Within r2SCAN+D4, Heusler AlHfNi2 is found to have a formation energy of -0.63 eV per atom. In experiments on AlHfNi2 (Fm-3m), the formation enthalpy is -232.8 kJ/mol (high-temperature direct synthesis calorimetry).
Within r2SCAN+rVV10, UCuFrSe3 in Cmcm is found to have an electrons per atom (filled shells, Cu 3d) of 9.7, a band centre from the valence band top (filled shells, Cu 3d) of -2.26 eV, an electrons per atom (filled shells, U 6d) of 2.4, an electrons per atom (filled shells, U 5f) of 2.9, a band centre from the valence band top (filled shells, U 5f) of -0.67 eV and an electrons per atom (filled shells, Se 4p) of 4.6.
Within mBJ, Al2AuCuS4 in I-4 is found to have a hole mass (harmonic mean over directions) of 1.892 m_e.
Within DFT (r2SCAN), a Ni3Co7(115) slab in Amm2 (Ni3Co7-terminated, with Ni3Co7 beneath) is found to have a work function of 5.00 eV.
Within r2SCAN+rVV10 with HSE06 band edges, interstitial Se (Se_i) in ordered BaSe0.8S0.2 in Immm (at the chemical potential limit most favorable to the defect) (remark: further charges may be stable) is found to have a formation energy with Fermi level at valence band top (charge +2) of 0.40 eV.
Within r2SCAN+rVV10, RbLaCdS3 in Cmcm is found to have an electron mass (along a) of 0.29 m_e, an electron mass (along c) of 0.34 m_e and an electron mass (along b) of 0.52 m_e.
Within r2SCAN+U, CrMg2O4 in C2/c is found to have a bulk over shear modulus of 2.14, a longitudinal sound speed of 8.41 km/s, a transverse sound speed of 4.52 km/s, a mean sound speed of 5.04 km/s, a Debye temperature of 689 K and a minimum lattice thermal conductivity of 2.0 W/(m K).
Within r2SCAN+rVV10, P-6m2 WC(10-10) on P-4m2 Si3Ge(210) [diamond structure (310)] is found to have a shortest distance across of 1.86 Å and an interface dipole of 1.00 eV.
MnY2Si in Amm2 was studied in DFT (r2SCAN), where its interband ε2 (3 eV) equals 10 and its interband ε2 (5 eV) equals 7.1.
Within r2SCAN+rVV10, VNbSe6 in Pm is found to have a formation energy of -0.69 eV per atom.
Valence-band holes in Pb2O3 in Cmcm was studied in r2SCAN + SOC (remark: The undoped crystal's own electrons and holes change the coefficient by 10 μV/K or more up to 10¹⁸ per cm³ at 900 K, and the second set's often at heavier doping and lower temperature too. Those values hang on the gap, and on giving electrons and holes the same relaxation time. r2SCAN usually makes a gap too narrow. HSE06 gives these bands a gap of 1.86 eV), where its Seebeck coefficient at 600 K (doping 1e+18 per cm³) equals 783 μV/K, its Seebeck coefficient at 600 K (doping 1e+19 per cm³) equals 584 μV/K, its Seebeck coefficient at 600 K (doping 1e+20 per cm³) equals 388 μV/K and its Seebeck coefficient at 600 K (doping 1e+21 per cm³) equals 203 μV/K.
Within DFT (r2SCAN), CaScIn2 in P4/mmm is found to have a shear modulus of 24.9 GPa, a Young's modulus of 64.5 GPa, a Poisson ratio of 0.29, a density of 5.21 g/cm³, a hydrostatic bulk modulus of 51.9 GPa and a universal anisotropy index of 4.7.
ZrMoSi4C6 in Pmm2 was studied in DFT (PBEsol), where its density of states within about 0.4 eV of the Fermi level equals 0.193 states/eV per atom, its shear modulus (Hill average) equals 39.80 GPa, its Young's modulus (Hill average) equals 112.2 GPa, its Poisson's ratio (Hill average) equals 0.410, its longitudinal speed of sound in a polycrystal equals 7.666 km/s and its transverse speed of sound in a polycrystal equals 2.995 km/s.
Within r2SCAN+rVV10, a-Se0.64Sb0.2Ge0.16 (remark: a learned potential made the glass; its conductivities tend to be high) is found to have a Cahill-Pohl minimum thermal conductivity at 300 K of 0.26 W/(m K), a Cahill-Pohl minimum thermal conductivity at high temperature of 0.26 W/(m K), a longitudinal speed of sound of 2.19 km/s and a transverse speed of sound of 1.19 km/s.
Within DFT (r2SCAN), IrCo7MnZr3 in R3m is found to have a field gradient Vzz (Mn) of 1.16 ×10²¹ V/m², a field gradient's asymmetry (Mn) of 0.00, a quadrupole coupling size (Mn) of 9.24 MHz and a highest NQR line (Mn) of 2.77 MHz.
F-43m GaSb(110) on I-42m Cu2ZnGeSe4(101) was studied in r2SCAN+rVV10 with HSE06 band edges, where its valence offset (film less substrate) equals 0.76 eV and its conduction offset (film less substrate) equals 0.58 eV.
an Al16Fe7Ti6(100) slab in Fm-3m was studied in DFT (r2SCAN), where its work function equals 4.28 eV.
Al2GaAu3 in P2_1/m was studied in DFT (r2SCAN), where its shear modulus equals 41.3 GPa, its Young's modulus equals 110 GPa, its Poisson ratio equals 0.34, its density equals 11.5 g/cm³, its hydrostatic bulk modulus equals 108 GPa and its universal anisotropy index equals 1.5.
Within r2SCAN+U, NiCoAsO6 in P-31c is found to have a resistivity times mean free path along worst axis of 41.5 ×10⁻¹⁶ Ω m² and a spin polarisation of current of -100 %.
Within hybrid DFT (HSE06), C5H7N3OS2 in P-1 is found to have a computed least direct gap of 3.86 eV and a computed band gap with spin-orbit coupling of 3.74 eV.
LiTi2Cl6 in C2/m was studied in r2SCAN+U+rVV10, where its Curie Weiss temperature equals 611 K.
In2SiO in I-42d was studied in HISS, where its computed band gap equals 0.00 eV.
C12H10N2Te2 in P1 was studied in r2SCAN+D3(BJ) (remark: doubtful: the cell isn't fully relaxed), where its volume equals 11.7 Å³ per atom.
Within r2SCAN with HSE06 band edges, Ni5Ga3 on GaAs(001) (remark: this method failed its lab check) is found to have an electron barrier of 0.74 eV and a hole barrier of 0.48 eV.